{"compound": "Sn27O52", "space_group": "P2/m", "method": "HSE06", "calculated direct band gap [eV]": 2.66}
{"compound": "BiSnZnAs", "space_group": "Cc", "method": "HSE06", "calculated direct band gap [eV]": 0.14}
{"compound": "BaGeAs2O8", "space_group": "C2/m", "method": "HSE06", "calculated direct band gap [eV]": 5.24, "calculated band-gap energy (incl. SOC) [eV]": 5.13, "theoretical density [g/cc]": 4.76, "E_hull (compound itself excluded from the hull) [meV atom⁻¹]": -6}
{"compound": "CaSr5O6", "space_group": "C2/m", "method": "GW (G0W0 from r2SCAN)", "calculated direct band gap [eV]": 5.80, "quasiparticle weight at the valence band maximum": 0.76, "quasiparticle weight at the conduction band minimum": 0.85, "calculated band-gap energy (incl. SOC) [eV]": 5.68, "calculated direct band gap with SOC [eV]": 5.77}
{"compound": "GaAlSeS", "space_group": "P3m1", "method": "HSE06", "calculated direct band gap [eV]": 2.67, "calculated band-gap energy (incl. SOC) [eV]": 2.07}
{"compound": "ordered SrI0.5Cl1.5", "space_group": "Amm2", "method": "HSE06", "calculated direct band gap [eV]": 5.31, "calculated band-gap energy (incl. SOC) [eV]": 5.04, "calculated direct band gap with SOC [eV]": 5.04}
{"compound": "AlHg2AgTe4", "space_group": "Pc", "method": "HSE06", "calculated direct band gap [eV]": 0.98}
{"compound": "C8H11N3O6S", "space_group": "P-1", "method": "HSE06", "calculated direct band gap [eV]": 4.21, "calculated band-gap energy (incl. SOC) [eV]": 4.21}
{"compound": "Al2SiTe", "space_group": "P-3m1", "method": "HSE06", "calculated direct band gap [eV]": 0.72, "calculated band-gap energy (incl. SOC) [eV]": 0.42}
{"compound": "Ta3Ru2O10", "space_group": "P4_2/mnm", "method": "r2SCANh", "calculated direct band gap [eV]": 1.08, "theoretical density [g/cc]": 8.90, "E_hull (compound itself excluded from the hull) [meV atom⁻¹]": 20}
{"compound": "V2GdPmO8", "space_group": "I-4m2", "method": "HSE06", "remark": "4f levels left out", "calculated direct band gap [eV]": 4.49}
{"compound": "OsCu2Cl6", "space_group": "R-3", "method": "HSE06", "calculated direct band gap [eV]": 1.21}
{"compound": "NaCdIn2(PO4)3", "space_group": "C2/c", "method": "HSE06", "calculated direct band gap [eV]": 5.13, "calculated band-gap energy (incl. SOC) [eV]": 5.11}
{"compound": "La6O10", "space_group": "P-31m", "method": "HSE06", "calculated direct band gap [eV]": 4.95, "calculated band-gap energy (incl. SOC) [eV]": 4.93}
{"compound": "AuCa2P", "space_group": "P2_1/m", "method": "HSE06", "calculated direct band gap [eV]": 1.38, "calculated band-gap energy (incl. SOC) [eV]": 0.86, "calculated direct band gap with SOC [eV]": 1.35}
{"compound": "FeMnTe2", "space_group": "P-4m2", "method": "HSE06", "calculated direct band gap [eV]": 2.02, "calculated band-gap energy (incl. SOC) [eV]": 1.56}
{"compound": "AuTlBr2", "space_group": "C2/m", "method": "HSE06", "calculated direct band gap [eV]": 3.31, "calculated band-gap energy (incl. SOC) [eV]": 2.70, "calculated direct band gap with SOC [eV]": 3.10}
{"compound": "PbNa2Cl6", "space_group": "R-3", "method": "r2SCAN+rVV10", "calculated direct band gap [eV]": 2.10, "calculated band-gap energy (incl. SOC) [eV]": 2.12}
{"compound": "Yb2TiB2O6", "space_group": "C2/m", "method": "HSE06", "calculated direct band gap [eV]": 1.91}
{"compound": "ZnLi4TeO6", "space_group": "C2", "method": "HSE06", "calculated direct band gap [eV]": 4.93, "calculated band-gap energy (incl. SOC) [eV]": 4.78, "calculated direct band gap with SOC [eV]": 4.94}
{"compound": "MnMg3Se4", "space_group": "P2/c", "method": "r²SCAN", "calculated direct band gap [eV]": 2.27}
{"compound": "Mg5LaSb9Se9S11", "space_group": "Cm", "method": "HSE06", "calculated direct band gap [eV]": 2.16, "calculated band-gap energy (incl. SOC) [eV]": 1.89}
{"compound": "MgLi2Cl4", "space_group": "Imma", "method": "HSE06", "calculated direct band gap [eV]": 6.87, "theoretical density [g/cc]": 2.10, "E_hull (compound itself excluded from the hull) [meV atom⁻¹]": 5}
{"compound": "TiScSe3", "space_group": "C2/m", "method": "HSE06", "calculated direct band gap [eV]": 1.29}
{"compound": "Ag2NaBr3", "space_group": "I4/mmm", "method": "HSE06", "calculated direct band gap [eV]": 4.08, "calculated band-gap energy (incl. SOC) [eV]": 2.42}
{"compound": "BiCsSeS", "space_group": "R3m", "method": "HSE06", "calculated direct band gap [eV]": 2.14, "calculated band-gap energy (incl. SOC) [eV]": 1.26, "calculated direct band gap with SOC [eV]": 1.60}
{"compound": "Fe2TlCsBr8", "space_group": "P-1", "method": "r2SCAN+U+rVV10", "calculated direct band gap [eV]": 2.18, "calculated band-gap energy (incl. SOC) [eV]": 2.12}
{"compound": "chalcopyrite AlAgS2", "method": "B3LYP", "calculated direct band gap [eV]": 3.41, "expt.": "band gap = 3.13 eV (single crystal, room-temperature gap)"}
{"compound": "TiAl2MnO6", "space_group": "R3", "method": "HSE06", "calculated direct band gap [eV]": 3.49}
{"compound": "Th3GaN5", "space_group": "P4/ncc", "method": "r2SCANh", "calculated direct band gap [eV]": 3.09, "calculated band-gap energy (incl. SOC) [eV]": 3.02, "theoretical density [g/cc]": 10.32, "E_hull (compound itself excluded from the hull) [meV atom⁻¹]": 54}
{"compound": "WBaN3", "space_group": "P2_1/c", "method": "r²SCAN", "calculated direct band gap [eV]": 1.81, "calculated band-gap energy (incl. SOC) [eV]": 1.65}
{"compound": "Rb3CmF8", "space_group": "I4/mmm", "method": "HSE06", "calculated direct band gap [eV]": 1.17, "calculated band-gap energy (incl. SOC) [eV]": 1.17}